First-principles data

crystal & space group & system & measured & method & result \\
\hline
Cd3Hg3Se2Te4 & No. 8 & under uniaxial strain of -1.2% in the [010] direction & - & CAM-B3LYP & calculated minimum direct energy gap 2.998 eV \\
SrPb2As2 & No. 164 & - & - & PBE0 & calculated minimum direct energy gap 1.488 eV \\
Li8Se3SO16 & No. 3 & - & - & DFT (PBEsol) & calculated minimum direct energy gap 3.635 eV \\
CsHgNO3Cl2 & No. 194 & biaxially strained by +1% in the (10-10) plane, cell otherwise fixed & unstrained CsHgNO3Cl2 (P63/mmc): band gap = 3.1 eV & HSE06 hybrid DFT & calculated minimum direct energy gap 4.582 eV; E_strained − E_unstrained 0.059 meV per atom; mean biaxial stress (tension positive) 0.223 GPa \\
InBP2 & No. 160 & under uniaxial strain of +2.4% in the [1-100] direction & - & HSE06 hybrid DFT & calculated minimum direct energy gap 0.727 eV \\
CaGeS2 & Pm & - & - & HSE06 hybrid DFT & calculated minimum direct energy gap 0.970 eV \\
2H-molybdenum ditelluride & - & shear strain of +4.5% between the [1-100] and [0001] directions & MoTe2 (P63/mmc): smallest direct gap = 1.06 eV (roughly, as the A exciton's energy, at an unstated temperature, by spectroscopic ellipsometry, on exfoliated multilayer flakes) & HSEsol & calculated minimum direct energy gap 1.403 eV \\
CsInCdCl6 & No. 149 & using the CsGaCdCl6 cell parameters & - & HSE06 hybrid DFT & calculated minimum direct energy gap 5.201 eV \\